Task: estimate the r²SCAN+rVV10 result for C9H18Cl4N3O2P3 (space group P-1).
Answer: first-neighbor distance r(C–H) 1.09 Å, first-neighbor distance r(C–O) 1.46 Å, NN C–C separation 1.52 Å, first-neighbor distance r(P–O) 1.57 Å, first-neighbor distance r(P–N) 1.58 Å and first-neighbor distance r(P–Cl) 2.00 Å

Q: What does DFT (r2SCAN) give for Rh<sub>3</sub>Sn<sub>2</sub>Y (space group P6/mmm)?
A: The product of resistivity and electron mean free path along the least favourable axis is 59.9 ×10⁻¹⁶ Ω m².

Task: estimate the r²SCAN+rVV10 result for As<sub>2</sub>Fr<sub>3</sub>In (space group Ibam).
Answer: heat of formation -0.56 eV/atom

Q: What does r²SCAN+rVV10 with HSE06 band edges give for the magnesium iodide/zirconium trisulfide vdW heterojunction?
A: The barrier height for electrons going from ZrS<sub>3</sub> to MgI<sub>2</sub> is 2.11 eV.

Task: estimate the r²SCAN+rVV10 result for Br<sub>2</sub>CdO<sub>2</sub>Pb<sub>2</sub> (space group C2/m) (300 K).
Answer: phonon frequency at 50% of cumulative κ<sub>lat</sub> (grain size 100 nm) 43 cm^-1 and phonon frequency at 90% of cumulative κ<sub>lat</sub> (grain size 100 nm) 160 cm^-1

Q: What does hybrid DFT (HSE06) give for I<sub>2</sub>Mg<sub>2</sub>Te (space group R-3m)?
A: The theoretical E<sub>gap</sub> is 2.32 eV.

Q: What does r²SCAN+rVV10 give for the sodium fluoride (100) [Fm-3m]/hafnium oxide (010) [Pbca] interface?
A: The ideal work of separation (W<sub>sep</sub>) is 0.826 J/m2, the shortest nearest-neighbour distance across the interface is 2.06 Å and the interface dipole potential is -2.83 eV.

Task: estimate the r²SCAN+rVV10 with HSE06 band edges result for Cr(110) on LaScO3(001) (orthorhombic perovskite structure).
Answer: Schottky barrier to the conduction band 1.24 eV

Task: estimate the r²SCAN+rVV10 shifted to the HSE06 gap result for B<sub>2</sub>O<sub>6</sub>TiTl<sub>2</sub> (space group R-3m).
Answer: refractive index perpendicular to the c axis at 589 nm 2.27 and refractive index n in the crystallographic c direction at λ = 589 nm 2.14

Task: estimate the optB86b-vdW result for HPd (space group Fm-3m).
Answer: bulk modulus K 187 GPa
Measurements on it find a bulk modulus of 147 GPa (X-ray diffraction to 100 GPa).

Task: estimate the DFT (LDA) result for 3R-AgGaO<sub>2</sub> (remark: doubtful).
Answer: directionally averaged hole effective mass (harmonic mean) 0.605 m_0

Q: What does DFT (r2SCAN) give for K<sub>6</sub>O<sub>5</sub>Pb<sub>2</sub> (space group P-1)?
A: The phonon free energy F<sub>ph</sub>(50 K) is 35 meV atom⁻¹, the phonon free energy F<sub>ph</sub>(100 K) is 31 meV atom⁻¹, the phonon free energy F<sub>ph</sub>(200 K) is 11 meV atom⁻¹, the phonon free energy F<sub>ph</sub>(298 K) is -19 meV atom⁻¹, the phonon free energy F<sub>ph</sub>(600 K) is -153 meV atom⁻¹ and the phonon free energy F<sub>ph</sub>(1000 K) is -389 meV atom⁻¹.

Q: What does r²SCAN+U+rVV10 give for Cl<sub>6</sub>FeK<sub>3</sub>Na (space group C2/c) (remark: elastically unstable)?
A: The elastic stiffness C46 is -2.1 GPa.

Q: What does DFT (r2SCAN) give for Ga<sub>2</sub>GeHf (space group I4/mmm)?
A: The L* value is 84, the colour parameter a* is 0.00, the b* (CIELAB color) is -1 and the CIELAB chroma is 1.

Q: What does r²SCAN+rVV10 give for BaGeSb (space group P-6m2)?
A: The product of resistivity and electron mean free path along the least favourable axis is 26.1 ×10⁻¹⁶ Ω m².

Task: estimate the DFT (r2SCAN) result for Ba<sub>2</sub>BiO<sub>4</sub> (space group P1).
Answer: ∂E<sub>g</sub>/∂p -20.1 meV/GPa, theoretical derivative of the band gap with respect to ln V 1.80 eV, theoretical logarithmic volume derivative of the minimum direct bandgap -0.06 eV and bulk modulus B 89.3 GPa

Q: What does r²SCAN+U+rVV10 give for CaCo<sub>2</sub>Mn<sub>4</sub>O<sub>12</sub> (space group P1)?
A: The elastic stiffness C45 is 0.4 GPa, the elastic stiffness C46 is 4.4 GPa and the elastic stiffness C56 is -0.3 GPa.

Task: estimate the DFT (r2SCAN) result for B20 FeGe.
Answer: root-mean-square displacement of Fe along one axis at 298 K 0.077 Å and root-mean-square displacement of Ge along one axis at 298 K 0.077 Å

Task: estimate the r²SCAN+rVV10 result for As<sub>8</sub>In<sub>23</sub>MoTe<sub>24</sub> (space group Cm) (remark: the magnetic order is undecided).
Answer: maximum local magnetic moment 2.09 μB, volume magnetization μ<sub>0M</sub> 0.02 T and energy advantage of parallel spin alignment over the best alternative arrangement 0.0 meV per magnetic atom

Task: estimate the DFT (r2SCAN) result for ZrTaNb2 (space group Fm-3m).
Answer: theoretical E<sub>gap</sub> 0.00 eV

Task: estimate the WC result for S replacing N in FeNTi<sub>3</sub> (space group Cmcm) (substitution level 1/6).
Answer: density of states N(E) averaged over approximately E<sub>F</sub> ± 0.4 eV 0.727 states/eV per atom

Q: What does r²SCAN+D3(BJ) give for Mo2Se3Te (space group P-1) (P-1 order with 46% unlike pairs)?
A: The calculated density is 6.934 g/cm3, the mean NN distance is 2.568 Å, the a-axis length is 6.666 Å, the lattice parameter b is 6.835 Å and the lattice parameter c is 7.189 Å.

Task: estimate the r²SCAN+U result for Ag<sub>2</sub>F<sub>4</sub>Ni (space group Pbam) (remark: without LO-TO splitting).
Answer: top zone-centre optical mode 440 cm^-1

Q: What does DFT (r2SCAN) give for monoclinic Ga<sub>2</sub>S<sub>3</sub> (space group Cc)?
A: The average atomic basin volume of gallium from Bader analysis is 12.6 Å^3 and the average atomic basin volume of sulfur from Bader analysis is 28.0 Å^3.